First-principles data

When Mg2Ga5Al2 (space group P-1) is calculated with r²SCAN, the bulk modulus is 56 GPa. We ran PBEsol on AgCo4Ni3 (space group P3m1) and found that its bulk modulus is 210 GPa. We ran r²SCAN on Rb3Al2H9 (space group #194) and found that its bulk modulus is 17 GPa. When alpha-ThSi2-type LaGe2 (space group I41/amd) is calculated with r²SCAN, the bulk modulus is 69 GPa. We ran r²SCAN on Pd8Pt2Bi (space group #12) and found that its bulk modulus is 182 GPa. We ran r²SCAN on Pd5AgP (space group #123) and found that its bulk modulus is 165 GPa. We ran r²SCAN+U on NiCO3 (space group R-3c) and found that its bulk modulus is 146 GPa. When it is measured, the bulk modulus is 131 GPa (calcite structure, powder, 300 K, high-pressure energy-dispersive XRD). We ran r²SCAN on LiZrSn (space group #129) and found that its bulk modulus is 67 GPa. We ran r²SCAN+U on Zn2V3O8 (space group #1) and found that its bulk modulus is 150 GPa. We ran r²SCAN+rVV10 on Ba2ZnP2 (space group #72) and found that its bulk modulus is 47 GPa. When Nb6MoCr (space group #139) is calculated with r²SCAN, the bulk modulus is 192 GPa. When Na2CuP (space group #63) is calculated with r²SCAN, the bulk modulus is 38 GPa. When NbRuAu (space group #63) is calculated with r²SCAN, the bulk modulus is 206 GPa. We ran r²SCAN on Sc12Ni6Pt (space group #204) and found that its bulk modulus is 88 GPa. When B4 MgSe is calculated with r²SCAN, the bulk modulus is 50 GPa. In experiments on MgSe (Fm-3m), the bulk modulus is 62.8 GPa (powder, energy-dispersive X-ray diffraction under pressure). We ran r²SCAN on ordered Mg3In0.5Al0.5 (space group #123) and found that its bulk modulus is 46 GPa.